DFT results

Crystal, Space group, Case, Functional, Remark, Result, experimental value
"P63/mmc Sr(0001) on a Pm-3m TiTc(110) substrate, fit 4", -, -, r²SCAN+rVV10, -, interface separation energy 1.90 J/m^2; minimum interfacial distance 2.89 Å; Φ(film) − Φ(substrate) -1.97 eV, -
CsHf2(PO4)3, R-3c, at T = 300 K, DFT-r2SCAN, -, third-order anharmonic force in classically sampled thermal configurations as a percent of the harmonic force 13; percentage contribution of four-phonon processes to the scattering of heat-carrying phonons 20; off-diagonal contribution to lattice thermal conductivity in percent 18, -
TlInPaCl6, P-31c, -, r²SCAN+rVV10, -, volume per atom 34 A^3/atom, -
CuGe3Se4, Pmn21, -, DFT-r2SCAN, -, principal component of the electric field gradient at the copper site -2.74 ×10²¹ V/m²; copper electric field gradient (EFG) asymmetry parameter 0.05; absolute value of the nuclear quadrupole coupling constant of copper 14.6 MHz; highest zero-field quadrupole resonance frequency of the Cu nuclei 7.30 MHz, -
La5As4Te, C2/m, -, r²SCAN+rVV10, -, Bader partial charge averaged over La sites 1.64 e; Bader partial charge averaged over As sites -1.73 e; Bader partial charge averaged over Te sites -1.31 e, -
V3Se4, P-1, uniaxially strained by +0.75% along [001], PBEsol+DMFT, -, max. long-lived d moment (PM state) 2.137 Bohr magnetons; max. d-shell μ_inst 2.568 Bohr magnetons, -
Ba2GaGeN, P21/m, holes, r²SCAN with spin–orbit coupling, "The undoped crystal's own electrons and holes change the coefficient by 10 μV/K or more up to 10¹⁹ per cm³ at 300 K, up to 10²⁰ at 600 K and up to 10²⁰ at 900 K, and the second set's often at heavier doping and lower temperature too. Those values hang on the gap, and on giving electrons and holes the same relaxation time. r2SCAN usually makes a gap too narrow. HSE06 gives these bands a gap of 0.37 eV", Seebeck coefficient S at T = 600 K and doping concentration 1e+18 cm⁻³ 84 uV/K; Seebeck coefficient S at T = 600 K and doping concentration 1e+19 cm⁻³ 121 uV/K; Seebeck coefficient S at T = 600 K and doping concentration 1e+20 cm⁻³ 155 uV/K; Seebeck coefficient S at T = 600 K and doping concentration 1e+21 cm⁻³ 51 uV/K, -
ordered Ba0.5Ca0.5AuIn, P-3m1, -, DFT-r2SCAN, -, volume-specific absorption cross-section σ_abs/V of a small sphere in H₂O (400–700 nm) 29 μm²/μm³; volume-specific absorption cross-section σ_abs/V of a small sphere in H₂O (700–1350 nm) 5.8 μm²/μm³, -
Rb4Ge3B6O17, Cc, -, DFT-r2SCAN, -, m_h* (4° from a*) 50 mₑ, -
C14 GdRu2, -, -, DFT-r2SCAN, -, ΔE_f -0.3 eV/atom, "formation enthalpy = -65.1 kJ/mol (powder, direct synthesis calorimetry)"
Ga2GeSe, I-42d, Ge self-interstitial, DFT-HSE06, -, (1+/2+) CTL above the VBM 0.78 eV; (1+/2+) CTL below the CBM 0.42 eV; (0/1+) CTL above the VBM 0.80 eV; (0/1+) CTL below the CBM 0.40 eV; (2-/0) CTL above the VBM 1.06 eV; (2-/0) CTL below the CBM 0.14 eV, -
AgCu2Pt, Ama2, -, DFT-r2SCAN, -, ΔE_f 0.0 eV/atom, -
K3Sc3HfTe8, R-3m, -, r²SCAN+rVV10, -, convex hull distance ΔE_hull 6 meV/atom; cohesive energy of the solid 4.19 eV/atom; theoretical density 4.81 g/cm³; formation energy E_f calculated with spin–orbit coupling (SOC) -1.370 eV/atom, -
TaMoC, P4/nmm, -, DFT-r2SCAN, -, B_0 291 GPa, -
Rb2InCuCl6, Fm-3m, -, DFT-r2SCAN, -, unit-cell edge length a 10.10 Å; theoretical density 3.629 g/cm³; mean distance to the closest neighbouring atom 2.718 Å; mean interatomic distance between rubidium and its 12 nearest neighbouring atoms 3.569 Å, -
Ca2VIr3, P63/mmc, -, DFT-r2SCAN, -, principal component of the electric field gradient at the calcium site 2.03 ×10²¹ V/m²; calcium electric field gradient (EFG) asymmetry parameter 0.00; absolute value of the nuclear quadrupole coupling constant of calcium 2.00 MHz; highest zero-field quadrupole resonance frequency of the Ca nuclei 0.429 MHz; principal component of the electric field gradient at the vanadium site -6.22 ×10²¹ V/m²; vanadium electric field gradient (EFG) asymmetry parameter 0.00, -
CuHg2AlTe4, Pmn21, -, r²SCAN+rVV10, -, volume per atom 31 A^3/atom, -
La2IrZn3, Cm, -, DFT-r2SCAN, -, unscreened Drude plasma energy 3.29 eV; minimum unscreened plasma energy over polarizations 2.67 eV; lowest plasmon excitation energy 12.62 eV; plasmonic figure of merit −ε′/ε″ at 633 nm 0.30; total solar absorptance of an opaque surface 39 %; visible transmittance T_vis at a film thickness of 10 nm 27 %, -
MgSnN2 (110), Pna21, -, DFT-r2SCAN, -, surface energy γ 1.8 J/m^2, -
K2B2S7, C2/c, -, DFT-r2SCAN, -, electron–LO-phonon coupling constant α_e 3.27; conduction-band polaron binding energy 65 meV; valence-band Fröhlich constant 4.03; E_bind of the hole polaron 83 meV; average longitudinal optical (LO) phonon energy 19 meV, -
VNiIr2, P4/mmm, -, DFT-r2SCAN, -, absolute value of the nuclear quadrupole coupling constant of nickel 2.35 MHz; highest zero-field quadrupole resonance frequency of the Ni nuclei 1.18 MHz, -
C20H12CuN2O4, P21/c, -, r²SCAN+rVV10, -, absolute value of the nuclear quadrupole coupling constant of copper 28.1 MHz; highest zero-field quadrupole resonance frequency of the Cu nuclei 14.2 MHz, -
CaCu4In, F-43m, "Zr incorporated on the Ca sublattice, site fraction 1/4", r²SCAN+SOC, -, density of states within about 0.4 eV of the Fermi energy 0.339 states/eV per atom, -
Li5La5Si4N12, P-4b2, -, DFT-r2SCAN, -, shear modulus 77.0 GPa; modulus of elasticity in tension 195 GPa; Poisson ratio 0.26; theoretical density 4.92 g/cm³; bulk modulus −V(∂P/∂V) 137 GPa; universal elastic anisotropy index 0.03, -
Mg3W2N6, I4/mmm, -, DFT-r2SCAN, -, density of states within about 0.4 eV of the Fermi energy 0.067 states/eV per atom, -
La3Au2Zn3, Cmcm, -, DFT-r2SCAN, -, "CIE L* 82; a* value 1; CIELAB b* (+ yellow, − blue) 9; C* (CIELAB color) 9", -
ordered K2.5Na0.5CeS3O12, C2/m, -, r²SCAN+U, -, principal component of the electric field gradient at the sodium site 0.59 ×10²¹ V/m²; sodium electric field gradient (EFG) asymmetry parameter 0.23; absolute value of the nuclear quadrupole coupling constant of sodium 1.50 MHz; highest zero-field quadrupole resonance frequency of the Na nuclei 0.754 MHz, -
C23H11F5Te2S2, P-1, -, rVV10, -, volume per atom 12 A^3/atom, -
CuNi3Se6, R3, -, DFT-r2SCAN, -, spectral reflectance R(λ) at 450 nm 61 %; spectral reflectance R(λ) at 550 nm 65 %; spectral reflectance R(λ) at 633 nm 64 %; spectral reflectance R(λ) at 650 nm 63 %, -
ZrGe, Fm-3m, -, MACE-MPA-0 (machine-learned potential), -, ΔE_f -0.7 eV/atom, -
Mg2HfZrRh4, P4/mmm, -, DFT-r2SCAN, -, ab-plane electron-phonon resistivity at 300 K 12.27 micro-ohm cm; e-ph resistivity at 300 K (I ∥ c) 11.85 micro-ohm cm; electron-phonon mass enhancement parameter λ 0.116; conduction-electron mean free path at 300 K 24.59 nm, -
HgGa4P4Se, R3m, "Si incorporated on the Ga sublattice, Wyckoff site 3a, (x, y, z) = (0, 0, 0.8), atomic chemical potentials minimizing the defect formation energy", r²SCAN with HSE06 band edges, -, formation energy for E_F in the middle of the band gap 0.50 eV, -